MnAl [Pm-3m], -1% biaxial strain in the (111) plane / DFT (LDA) / lowest zone-center optical phonon frequency (negative if imaginary) 347.6 1/cm
YB6 [Pm-3m] / PET-OMat-S (machine-learned potential) / lowest zone-center optical phonon frequency (negative if imaginary) 119.4 1/cm
wurtzite InSb [P63mc], -4.5% biaxial strain in the (0001) plane / PET-OMAD-S (machine-learned potential) / lowest zone-center optical phonon frequency (negative if imaginary) 27.46 1/cm / κ_l,avg (300 K) 4.975 W/(m K) / 300 K lattice thermal conductivity (LTC) transverse to the c axis 4.260 W/(m K) / κ_L,c(300 K) 6.406 W/(m K) / κ_l,avg (300 K, no isotope scattering) 4.988 W/(m K); vs expt.: InSb (F-43m): thermal conductivity 18 W/(m K) (1e+17 carriers per cm³, 273 K, n-type); unstrained InSb (F-43m): thermal conductivity 17.5 W/(m K) (polycrystal, 300 K, less the electrons' part); unstrained InSb (zincblende, F-43m): thermal conductivity 17 W/(m K) (298 K)
SrLaNaSSe2 [Cmcm], on the lattice of SrLaAgSSe2 / DFT-r2SCAN / lowest zone-center optical phonon frequency (negative if imaginary) 37.82 1/cm
CuSnBi [F-43m], at 3 GPa / PBEsol+D3(BJ) / lowest zone-center optical phonon frequency (negative if imaginary) 108.7 1/cm
Ba3MgO4 [Pmmm] / MACE-MPA-0 (machine-learned potential) / lowest zone-center optical phonon frequency (negative if imaginary) -255.6 1/cm
Sn2As2Te5 [P-3m1] / DFT (LDA) (remark: doubtful) / lowest zone-center optical phonon frequency (negative if imaginary) 26.96 1/cm
TiNbMoIr [F-43m] / SevenNet-l3i5 (machine-learned potential) / lowest zone-center optical phonon frequency (negative if imaginary) -63.55 1/cm
LuAgSeTe [R-3m] / PET-OMat-S (machine-learned potential) / lowest zone-center optical phonon frequency (negative if imaginary) 42.62 1/cm
BaMgAsBr [P4/nmm], +1% biaxial strain in the (110) plane / DFT-PBEsol / lowest zone-center optical phonon frequency (negative if imaginary) 41.13 1/cm / average electronic part of the relative permittivity 7.293 / mean long-wavelength refractive index 2.701
NaLi2Bi [R3m] / DFT-PBEsol / lowest zone-center optical phonon frequency (negative if imaginary) 93.79 1/cm
BaCaIrAgN [Imma] / DFT-HSE06 / lowest zone-center optical phonon frequency (negative if imaginary) 17.15 1/cm
La3YSb4 [Cmmm] / DFT-HSE06 / lowest zone-center optical phonon frequency (negative if imaginary) 60.54 1/cm
CdIn4P4Se [R3m] / DFT-HSE06 / lowest zone-center optical phonon frequency (negative if imaginary) 34.36 1/cm
SrLa2PbO6 [R-3] / SevenNet-l3i5 (machine-learned potential) / lowest zone-center optical phonon frequency (negative if imaginary) 101.0 1/cm
MgPd3Co2 [P-3m1] / DFT-PBEsol / lowest zone-center optical phonon frequency (negative if imaginary) 66.38 1/cm
NbNi2In [Fm-3m] / DFT-PBEsol / lowest zone-center optical phonon frequency (negative if imaginary) 129.2 1/cm
SnHg4Se5 [I-4] / DFT-r2SCAN / lowest zone-center optical phonon frequency (negative if imaginary) 13.11 1/cm
Ba2HfMnO6 [Fm-3m] / DFT-HSE06 (remark: not the ground state) / lowest zone-center optical phonon frequency (negative if imaginary) 131.2 1/cm
Cu5Sn [R32] / HSEsol / lowest zone-center optical phonon frequency (negative if imaginary) 86.73 1/cm
BiAlSe3 [R3m] / DFT (LDA) / lowest zone-center optical phonon frequency (negative if imaginary) 51.73 1/cm
Sn2S5 [C2/m] / DFT-PBEsol / lowest zone-center optical phonon frequency (negative if imaginary) -223.9 1/cm
In2Ga2S3Se [Cm], +3% biaxial strain in the (100) plane, other dimensions held / r2SCAN+D3(BJ) / lowest zone-center optical phonon frequency (negative if imaginary) 53.26 1/cm
PbSnSSe [R3m] / DFT-r2SCAN / lowest zone-center optical phonon frequency (negative if imaginary) 35.26 1/cm